Simulation summary

Q: What does DFT (r2SCAN) give for rhombohedral barium titanate (R3m)?
A: The largest coupling of a longitudinal thickness vibration is 44.4 %, the largest longitudinal piezoelectric strain coefficient is 164.4 pC/N, the largest longitudinal piezoelectric stress coefficient is 5.95 C/m², the largest transverse coefficient e31,f of a clamped film is 11.00 C/m², the largest longitudinal piezoelectric voltage coefficient is 122.3 mV m/N and the largest harvesting figure e31,f²/ε is 111.3 GPa.

Q: What does DFT-PBE give for monoclinic CdHg₂S₃ (Cm) ((100) in-plane biaxial strain of -3%, no out-of-plane cell relaxation)?
A: The computed band gap is 0.00 eV.

Task: estimate the DFT (r2SCAN) result for Ba2BeAs2 (Pnnm).
Answer: formation energy -1.04 eV/atom

Q: What does DFT (r2SCAN) give for LiRhSiO4 (Pnma)?
A: The density is 4.89 g/cm³, the energy above competing phases is 64 meV/atom and the cohesive energy is 5.37 eV/atom.

Task: estimate the PET-MAD-S 1.6 (machine-learned potential) result for monoclinic magnesium metagermanate (MgGeO₃) (C2/m) (+1.5% uniaxial strain parallel to [100]).
Answer: volume 10.9 Å³/atom
Experiment gives unstrained MgGeO3 (C2/c) a volume of 10.88 Å³/atom (293 K, diffraction).

Task: estimate the DFT-PBEsol result for cubic cadmium selenide (F4̄3m) (biaxial ε∥ = +1.6%, (111) plane).
Answer: lowest optical phonon at the zone centre (negative if imaginary) 162.2 cm⁻¹, mean lattice thermal conductivity at 300 K 8.970 W/(m K), lattice thermal conductivity across the c axis at 300 K 9.143 W/(m K), lattice thermal conductivity along the c axis at 300 K 8.624 W/(m K) and mean lattice thermal conductivity at 300 K with a single isotope of each element 9.253 W/(m K)
In the lab, unstrained CdSe (hexagonal, point group 6mm, P63mc) shows a thermal conductivity of 6.2 W/(m K) (single crystal, in the basal plane, 293 K) and a thermal conductivity of 6.9 W/(m K) (single crystal, along c, 293 K). In the lab, unstrained CdSe (wurtzite, P63mc) shows a thermal conductivity of 0.09 W/(cm K) (300 K).

Q: What does DFT (r2SCAN) give for tetragonal Rb₂ZnCo₂S₄ (P4₂/nnm)?
A: The largest altermagnetic splitting is 0.21 eV, the mean altermagnetic splitting is 0.067 eV and the lead of the best altermagnetic order over the best other is 0.8 meV per magnetic atom.

Task: estimate the r2SCAN linear response, mean field result for orthorhombic CsFe₂Te₃ (Cmcm) (transition: Néel).
Answer: mean-field Néel temperature by linear response 1555 K

Q: What does DFT (r2SCAN) give for K2AuOH (P21/m)?
A: The formation energy is -0.97 eV/atom.

Q: What does DFT (r2SCAN) give for monoclinic sodium hafnate (Na₂HfO₃) (C2/c)?
A: The formation energy is -2.85 eV/atom.

Task: estimate the r2SCAN+rVV10 result for orthorhombic sodium tin trichloride (NaSnCl₃) (Imm2).
Answer: density 2.92 g/cm³ and cohesive energy 3.24 eV/atom

Task: estimate the DFT-PBE result for trigonal MgSnTeO₆ (P312).
Answer: net magnetic moment 0.00 μB/atom

Task: estimate the DFT-PBE result for rhombohedral Mn₂Pd₄BiSb (R3̄m).
Answer: formation energy -0.22 eV/atom

Q: What does DFT (r2SCAN) give for BaGa4B5 (P4/mmm)?
A: The formation energy is -0.26 eV/atom.

Task: estimate the r2SCAN+rVV10 result for rhombohedral ordered Ga₀.₅Al₀.₅Sb (R3m).
Answer: volume 28.8 Å³/atom

Q: What does DFT-PBEsol give for cubic Pt₄Al₅Si₃ (P4̄3m)?
A: The net magnetic moment is 0.00 μB/atom.